Simulation summary

With GGA-PBE, we obtain for MgAl4 (R-3m) a cell parameter a of 2.921 angstrom, a lattice parameter c of 35.75 angstrom, a volumetric mass density of 2.494 g/cm³, an avg. NN distance rNN of 2.870 angstrom and a minimum interatomic distance of 2.858 angstrom.
Calculations on matlockite-type SrFBr (P4/nmm) with PET-OMAD-S (machine-learned potential) yield a single-crystal elastic constant C44 of 26.28 GPa, a VRH Poisson's ratio of 0.275, a longitudinal sound velocity vl (polycrystalline) of 3.876 km/s, a transverse wave speed cT in a polycrystalline solid of 2.158 km/s and a Debye temperature from elastic constants of 258.4 K.
Calculations on monoclinic UO6Se (P2_1/c) with HSE06+D3 yield a V/N of 15.1 Å³/atom. When it is measured, the volume is 15.43 Å³/atom (diffraction).
With r2SCAN+rVV10, we obtain for cubic InNbTi2 (Fm-3m) a volumetric mass density of 7.05 g/cm³, an energy above the convex hull of competing phases of 41 meV atom⁻¹, an E_coh per atom of 4.98 eV/atom and a density of states at the Fermi level of 0.82 per eV per atom.